DFT results

| Compound | Symmetry | System | Method | V/N [Å3/atom] | measured |
|---|---|---|---|---|---|
| 211 MAX phase Ta2AlC | - | - | LAK | 14.5 | - |
| La4GeBiSe2 | P2/m, No. 10 | - | r2SCAN+rVV10 | 31.0 | - |
| D022 tantalum trialuminide | - | - | optB88-vdW | 15.9 | volume = 15.75 Å³/atom (293 K, diffraction) |
| Fe2Nb5VSe20 | Pm, No. 6 | - | r2SCAN+rVV10 | 21.8 | - |
| Ca2Al3 | Cmcm | - | r2SCAN+rVV10 | 24.3 | - |
| Cu3Nb7O19 | P2_1, No. 4 | - | r2SCAN+U | 11.9 | - |
| Fr2RbTaPo4 | I-42m, No. 121 | - | r2SCAN+rVV10 | 48.9 | - |
| CoNiGe2Si2 | R3m, No. 160 | +3% (0001) biaxial strain | r2SCAN meta-GGA | 14.3 | - |